Simulation summary

Fe₅Ir(010) slab [Cmmm, orthorhombic], 4.3 Å film
functional: HSE06
magnetic moment: 2.78 μB per atom

Hf5Mo9N5 [P4/mmm]
functional: r²SCAN
magnetic moment: 0.00 μB per atom

Zr₅Bi₃S [P6₃/mcm, hexagonal]
functional: r²SCAN
magnetic moment: 0.00 μB per atom

Fe₂CoRh₉ [P4/mmm, tetragonal]
functional: r²SCAN
magnetic moment: 0.00 μB per atom

KHf₂Se₄ [P2₁/m, monoclinic]
functional: r2SCAN+rVV10
magnetic moment: 0.00 μB per atom

YFe₂BC [Cmcm, orthorhombic]
functional: r²SCAN
magnetic moment: 0.00 μB per atom

EuPd2 [Fd-3m]
functional: r²SCAN
magnetic moment: 2.35 μB per atom
observed: net moment = 2.33 μB/atom (by magnetisation measurements, on a single crystal)

MnCo3Ga4 [I4/mmm]
functional: r²SCAN
magnetic moment: 0.00 μB per atom

Ni₆RhPt₃ [P2₁/m, monoclinic]
functional: r²SCAN
magnetic moment: 0.74 μB per atom

Mn₆ZnSn [Pm, monoclinic], at 4 GPa
functional: HSE06
remark: doubtful: the cells may be in different spin or electronic states, so their differences needn't come from the stated change
magnetic moment: 0.15 μB per atom

pyrochlore Ca₂Ir₂O₇
functional: r²SCAN
magnetic moment: 0.08 μB per atom

ZnInGaTe4 [I-4]
functional: r²SCAN
magnetic moment: 0.00 μB per atom

Zr6N7 [Cmcm]
functional: r²SCAN
magnetic moment: 0.00 μB per atom

Ba₃AlN₃ [P1̄, triclinic]
functional: HSE06
magnetic moment: 0.00 μB per atom

uvarovite garnet Ca₃Cr₂Si₃O₁₂
functional: HSEsol
remark: in its own antiferromagnetic order
magnetic moment: 0.00 μB per atom

Mn₃AlB₄ [Pmmm, orthorhombic], +2% biaxial strain in the (001) plane
functional: PBEsol
magnetic moment: 0.28 μB per atom